tetragonal ZnBeSi2N4 (I-4) (temperature: 300, grain: 1) was studied in HSE, where its lattice thermal conductivity along the most conductive direction at 300 K from the Boltzmann transport equation with HSE06 equals 62.19 W/(m K), its mean lattice contribution to the thermal conductivity at 300 K with all elements monoisotopic (Boltzmann equation, HSE06) equals 59.17 W/(m K), its four-phonon scattering rate normalized to the total rate for heat-carrying phonons at 300 K (BTE at the HSE06 level) equals 2.0 %, its cutoff MFP giving half of the total lattice thermal conductivity at 300 K by the BTE with the HSE06 hybrid functional equals 225.6 nm, its a-axis lattice thermal conductivity at 300 K (BTE, HSE06) equals 49.44 W/(m K) and its lattice thermal conductivity κ_b at 300 K from HSE06 BTE calculations equals 49.44 W/(m K).

Within HSE, Cd3BeSe4 (P-43m) is found to have a lattice thermal conductivity along the most conductive direction at 300 K from the Boltzmann transport equation with HSE06 of 6.10 W/(m K) and a Δκ_L/κ_L from natural to isotopically pure composition (HSE06, 300 K) of 3.78 %.

cubic zinc telluride (F-43m) (temperature: 300) was studied in HSE, where its lattice thermal conductivity along the most conductive direction at 300 K from the Boltzmann transport equation with HSE06 equals 17.35 W/(m K), its mean lattice contribution to the thermal conductivity at 300 K with all elements monoisotopic (Boltzmann equation, HSE06) equals 18.01 W/(m K), its four-phonon scattering rate normalized to the total rate for heat-carrying phonons at 300 K (BTE at the HSE06 level) equals 19.1 %, its cutoff MFP giving half of the total lattice thermal conductivity at 300 K by the BTE with the HSE06 hybrid functional equals 351.8 nm, its a-axis lattice thermal conductivity at 300 K (BTE, HSE06) equals 17.35 W/(m K) and its lattice thermal conductivity κ_b at 300 K from HSE06 BTE calculations equals 17.35 W/(m K). In the lab, it shows a thermal conductivity of 18 W/(m K) (300 K).